Simulation summary

DFT-r2SCAN gives Li25Lu6Ir5 in P4/mmm an average interband ε_2 from 800 to 2500 nm of 15.5, a spectrally averaged (700–1350 nm) volume-normalised absorption of a small nanosphere in water of 2.9 μm² per μm³ and a spectrally averaged (400–700 nm) volume-normalised absorption of a small nanosphere in water of 68.9 μm² per μm³. DFT-r2SCAN gives La6Ni4RuAl3Sn in P-6m2 an enthalpy of formation of -0.53 eV/atom. r²SCAN with spin-orbit coupling predicts that Lu2OH2I2 in R3m has a CB-edge spin splitting Δ_c from r2SCAN of 0.000 meV, a proportion of spin along one axis at the top of the valence band (r2SCAN meta-GGA) of 50 %, a spin splitting at the top of the valence band with the r2SCAN meta-GGA of 11 meV, a CBM Rashba splitting parameter calculated with r²SCAN of 0.01 eV Å and a Rashba spin-orbit coupling strength at the top of the valence band in r2SCAN of 0.18 eV Å. As measured, K4BeP2 (R-3m) has a volume of 32.36 Å³/atom (diffraction). r²SCAN+rVV10 predicts that K4BeP2 in R-3m has an atomic volume of 31.6 A^3/atom. PW91 predicts that the Cd3SeTe2(11-20) surface in P3m1 (thickness t = 6.7 Å) has a surface IP of 5.32 eV. r²SCAN+rVV10 with independent particles and r²SCAN+rVV10's gap gives InAl4Sb5 in Imm2 an ion-clamped dielectric constant within the independent-particle approximation (IPA) of 11.15 and a spread of the absorption onset energy E_onset between polarisations of 0.11 eV. DFT-r2SCAN predicts that Tl4MoO5 in I4 has a crystallographic density D_x of 8.87 g/cc, a ΔE vs. competing phases of 36 meV atom⁻¹ and an E_coh of 4.15 eV/atom. Experimentally, Pb (fcc, Fm-3m) has a mean surface energy of 0.56 J/m². DFT-PBE gives the hexagonal close-packed lead(0001) surface (thickness t = 11.7 Å) (remark: doubtful: it includes the strain energy of another functional's geometry) an E_surf of 0.25 J/m².